Simulation summary

Task: estimate the r2SCAN+rVV10 result for SnBi2Tl2O6 (space group P-3).
Answer: hole effective mass in the ab plane 1.2 m0 and hole effective mass along the c axis 0.61 m0

Task: estimate the r2SCAN+U result for CrCe3Na3O8 (space group R-3m) (remark: One compound that might be among its lowest competing phases, Ce16O27 (from the Materials Project, space group P1, with 86 atoms in its primitive cell), went uncalculated, so the energy above the hull may be too low).
Answer: E_hull 140 meV per atom

Q: What does r2SCAN give for Al4Ag2La3 (space group C2/m)?
A: The hyperbolic window width is 0.00 eV and the interband ε2 averaged over 800–2500 nm is 33.

Q: What does r2SCAN give for AlPt4La (space group Cmmm)?
A: The EFG Vzz (La) is 15.5 ×10²¹ V/m², the magnitude of the La quadrupole coupling constant is 77.4 MHz, the highest zero-field quadrupole resonance frequency of the La nuclei is 16.6 MHz, the EFG Vzz (Al) is 2.67 ×10²¹ V/m² and the quadrupole asymmetry parameter for aluminum is 0.66.